First-principles data

Crystal & Space group & System & Functional & Volume [Å³/atom] & lab value \\
\hline
VTiRbS4 & Cm, no. 8 & - & DFT-r2SCAN & 23.8 & - \\
Mn5Si & Cmmm, no. 65 & - & DFT-PBEsol & 10.6 & - \\
MnCdPbCl6 & P-31c, no. 163 & - & r2SCAN+U+rVV10 & 26.1 & - \\
Zr2Al3C3Bi2 & P6_3/mmc, no. 194 & - & r2SCAN+rVV10 & 16.7 & - \\
Ni3Si0.25Ge0.75 & Pm-3m, no. 221 & randomly substituted solid solution & DFT-r2SCAN & 10.9 & - \\
GaCu2Ti & Fm-3m, no. 225 & - & SCAN & 13.1 & - \\
Si2OSe3 & C2/m & - & r2SCAN+D3(BJ) & 24.1 & - \\
HgPb2S3 & C2/m, no. 12 & - & DFT-PBEsol & 24.5 & - \\
Sn2ScLi & Cmcm, no. 63 & - & DFT-r2SCAN & 22.1 & - \\
InNaRb2Cl6 & P2_1/c, no. 14 & - & r2SCAN+rVV10 & 27.5 & - \\
Rb4TlY3O8 & R-3m & - & DFT-r2SCAN & 17.0 & - \\
MnFr2I4Cl2 & I4/mmm, no. 139 & - & DFT-PBEsol & 37.5 & - \\
Co2FePd & P4/nmm & - & PET-OMat-S (machine-learned potential) & 12.4 & - \\
RhAsSe & P213 & - & DFT (LDA) & 17.1 & - \\
SnCd2MgO4 & Imm2, no. 44 & at 10 GPa & PET-MAD-S 1.6 (machine-learned potential) & 12.9 & - \\
Zn7Ag2Sc3 & R-3m, no. 166 & - & DFT-r2SCAN & 16.7 & - \\
CaAl2As2O7 & R32 & - & DFT-r2SCAN & 14.4 & - \\
Cd3NaCs4F12 & Im-3m, no. 229 & - & DFT-r2SCAN & 17.8 & - \\
LiCaMg4Cr4Si5O20(AsO4) & C2 & - & r2SCAN+U & 10.1 & - \\
AgRbC2 & P4/mmm, no. 123 & - & r2SCAN+D3(BJ) & 26.1 & - \\
SnLi2F6 & P321, no. 150 & - & DFT-PBEsol & 11.5 & - \\
AgPd2 & C2/m, no. 12 & - & DFT-r2SCAN & 15.7 & - \\
Ru2CuCsO8 & R-3, no. 148 & - & r2SCAN+U & 16.9 & - \\
ZrScAg3Te5 & P2_1/m, no. 11 & - & DFT-r2SCAN & 26.9 & - \\
InCuNi2 & P4/mmm, no. 123 & - & SCAN & 12.7 & - \\
NbC & P-6m2 & - & DFT-PBEsol & 11.3 & NbC (Fm-3m): volume = 11.16 Å³/atom (diffraction) \\
Ti2Se3S & Pm & - & r2SCAN+rVV10 & 21.4 & - \\
CoRu4Mo & R3, no. 146 & +0.8% (0001) biaxial strain & r2SCAN+rVV10 & 13.3 & - \\
HgCu2O4 & P4_2/mmc, no. 131 & - & r2SCAN+rVV10 & 13.1 & - \\
B2 FeSi & - & - & HSE03 & 10.0 & - \\
TbCsTeI2 & Pnma, no. 62 & - & r2SCAN+rVV10 & 41.5 & - \\
Pt3HfS8 & P-3m1, no. 164 & +3% (0001) biaxial strain & optB88-vdW & 20.4 & - \\